Computed values

Task: estimate the PBEsol+DMFT result for Heusler Co2MnGa [Fm-3m] (+1.6% uniaxial strain along [110], other dimensions held).
Answer: calculated E_gap 0.00 eV
Measurements on unstrained Co2MnGa (Fm-3m) find a band gap of 0 eV (a metal, no gap).

Task: estimate the HISS result for rhombohedral AgCuNiSn (101̄0) [R3̄m] (5.0 Å thick layer).
Answer: calculated E_gap 0.00 eV

Task: estimate the rVV10 result for a 2D form of monoclinic Hf₃Pt₂Se₁₀ [C2/m] (2 ML).
Answer: calculated E_gap 0.48 eV

Q: What does DFT-r2SCAN give for Mg4P6N12S [I-43m]?
A: The calculated E_gap is 5.52 eV.

Q: What does DFT-HSE06 give for rhombohedral Ba₂Rh₂Ga [R3̄m]?
A: The calculated E_gap is 0.00 eV.

Task: estimate the DFT-HSE06 result for KSiON [Ima2].
Answer: calculated E_gap 4.69 eV

Q: What does DFT-HSE06 give for cubic magnesium orthogermanate [Fd3̄m] (pressure: 7.5 GPa)?
A: The calculated E_gap is 5.60 eV.
When Mg2GeO4 (spinel, Fd-3m) is measured, the optical gap is 5.1 eV (film, spectroscopic ellipsometry).

Task: estimate the DFT-HSE06 result for tetragonal lanthanum oxyselenide [I4/mmm] ((001) plane strained biaxially by +1%).
Answer: calculated E_gap 3.44 eV

Q: What does DFT-PBEsol give for TaVGe [Imma] (-2.4% uniaxial strain along [100])?
A: The calculated E_gap is 0.00 eV.

Q: What does DFT-r2SCAN give for tetragonal Mn₂Hf₂CSi₂ [I4/mmm] (nonmagnetic calculation)?
A: The calculated E_gap is 0.00 eV.

Task: estimate the DFT-HSE06 result for triclinic C₁₄H₁₃N₃ [P1̄].
Answer: calculated E_gap 3.26 eV

Task: estimate the DFT-PBEsol result for CuNi2Si [P4/mmm].
Answer: calculated E_gap 0.00 eV

Q: What does DFT-r2SCAN give for monoclinic Zr₃Co₂ [C2/m]?
A: The calculated E_gap is 0.00 eV.

Task: estimate the DFT-HSE06 result for triclinic Pb₂Se₅ [P1].
Answer: calculated E_gap 0.71 eV

Q: What does r²SCAN+rVV10 give for tetragonal Rb₂OsCl₅F [I4mm]?
A: The calculated E_gap is 0.62 eV.

Q: What does DFT-HSE06 give for monoclinic Ti₃TaFe₂NiIrAs₄ [Cm]?
A: The calculated E_gap is 1.14 eV.